Simulation summary

Within r2SCAN meta-GGA, LaNi<sub>2</sub>Rh [R-3m] is found to have a lanthanum 5d density of states at the Fermi energy per eV per lanthanum atom of 0.33, a lanthanum 4f density of states at the Fermi energy per eV per lanthanum atom of 0.047, a nickel 3d density of states at the Fermi energy per eV per nickel atom of 0.61 and a rhodium 4d density of states at the Fermi energy per eV per rhodium atom of 0.78.
Within r2SCAN+rVV10, C<sub>7</sub>H<sub>8</sub>N<sub>2</sub>O<sub>2</sub> [P-1] is found to have a mean atomic volume of 9.1 Å³ per atom. In the lab, it shows a volume of 10.10 Å³/atom (223 K, diffraction).